1. AuGaO2 (space group No. 194): MACE-MPA-0 (machine-learned potential) lowest optical phonon frequency at Γ (imaginary shown as negative) 50.60 1/cm
2. AuAgCl6 (space group No. 149), [0001], [1-100] shear strain component = +3.38%: DFT (r2SCAN) lowest optical phonon frequency at Γ (imaginary shown as negative) 46.75 1/cm
3. HgTaPd (space group No. 129), using the HgHfPd cell parameters: DFT (PBEsol) lowest optical phonon frequency at Γ (imaginary shown as negative) 40.05 1/cm
4. TaNbCSe2 (space group No. 156): rev-vdW-DF2 lowest optical phonon frequency at Γ (imaginary shown as negative) 104.2 1/cm
5. purple gold (AuAl2), biaxially strained by -1.5% in the (111) plane: HSEsol+SOC lowest optical phonon frequency at Γ (imaginary shown as negative) 240.5 1/cm
6. Rb5RhSO2 (space group No. 123): DFT (PBEsol) lowest optical phonon frequency at Γ (imaginary shown as negative) 13.47 1/cm
7. HfPtCuIn (space group No. 216): PET-OMAD-S (machine-learned potential) lowest optical phonon frequency at Γ (imaginary shown as negative) 88.16 1/cm
8. ScZrRuPt (space group No. 216), biaxially strained by -1% in the (001) plane: PET-OMat-S (machine-learned potential) lowest optical phonon frequency at Γ (imaginary shown as negative) 97.60 1/cm
9. Y2ScInO (space group No. 123): hybrid DFT (HSE06) lowest optical phonon frequency at Γ (imaginary shown as negative) 106.9 1/cm
10. TeBiBr (space group No. 156): rev-vdW-DF2 lowest optical phonon frequency at Γ (imaginary shown as negative) 71.97 1/cm, lattice thermal conductivity at 300 K, averaged over x, y and z 2.070 W/(m·K), κ_L (⊥ c, 300 K) 2.721 W/(m·K), κ_L along the c axis at 300 K 0.769 W/(m·K), isotropic average of the lattice thermal conductivity tensor at 300 K in the absence of isotopic disorder 2.084 W/(m·K) [expt.: thermal conductivity = 1.3 W/(m K) (295 K, less the electrons' part, experimental lattice part)]
11. AlNbO4 (space group No. 216): hybrid DFT (HSE06) lowest optical phonon frequency at Γ (imaginary shown as negative) 56.74 1/cm
12. CsB3S5 (space group No. 1): MACE-MPA-0 (machine-learned potential) lowest optical phonon frequency at Γ (imaginary shown as negative) 46.21 1/cm